Compound	Space group	Case	Method	Result	experimental value
Y₂Pd₂Pb	P4/mbm, no. 127	-	r²SCAN	volume 22 A^3/atom	volume = 21.95 Å³/atom (diffraction)
MgSiF₆·6H₂O	P2₁/c, no. 14	-	r2SCAN+rVV10 shifted to the HSE06 gap	photon energy hν at the 1 per micron onset of direct absorption 8.11 eV; calculated E_onset − Eg 0.16 eV; photon energy hν at the 10 per micron onset of direct absorption 10.02 eV; optical absorption coefficient for vertical transitions at a wavelength of 589 nm 0.00 per μm; ideal solar cell efficiency for a 0.5 μm thick absorber with direct absorption only 0.0 %	-
Sr₃AlAs₃	Cmce, no. 64	absolute temperature 300 K	r2SCAN+rVV10	cubic-to-harmonic force ratio in percent at classical thermal displacements 19; percentage share of four-phonon interactions in the scattering of heat-conducting phonons 6; percentage contribution of tunneling to thermal conductivity 12	-
monazite-type SrCrO₄	-	-	r²SCAN	enthalpy of formation -2.6 eV per atom	formation enthalpy = -1435 kJ/mol, or -2.479 eV/atom (monoclinic)
BaAlBO₄	Cm, no. 8	-	r2SCAN shifted to the HSE06 gap	photon energy hν at the 1 per micron onset of direct absorption 6.99 eV; calculated E_onset − Eg 0.93 eV; photon energy hν at the 10 per micron onset of direct absorption 7.51 eV; optical absorption coefficient for vertical transitions at a wavelength of 589 nm 0.00 per μm; ideal solar cell efficiency for a 0.5 μm thick absorber with direct absorption only 0.0 %	-
MgNiO₂	P4/mmm, no. 123	temperature: 300, grain: 20	Boltzmann equation in PET-OMat, on a structure that the potential relaxed and DFT didn't	average phonon linewidth as a percentage of frequency at 300 K from a BTE calculation with a machine learning potential (MLP) 1.56 %; MLIP-BTE fraction of phonon thermal conductivity arising from intermode tunneling at 300 K 0.98 %; relative weight of the four-phonon channel in the scattering of phonons that carry heat, from MLIP-based Boltzmann transport at 300 K 8.4 %; MLIP-BTE mean free path Λ50 at 50% thermal conductivity accumulation at 300 K 219.3 nm	-
TaGe₂	P4/nmm, no. 129	-	r²SCAN	total DOS at the Fermi energy calculated with SOC 0.34 per eV per atom	-
FrFe(SeO4)2	R-3	-	r2SCAN+U	in-plane (ab) electron effective mass 9.3 m_0	-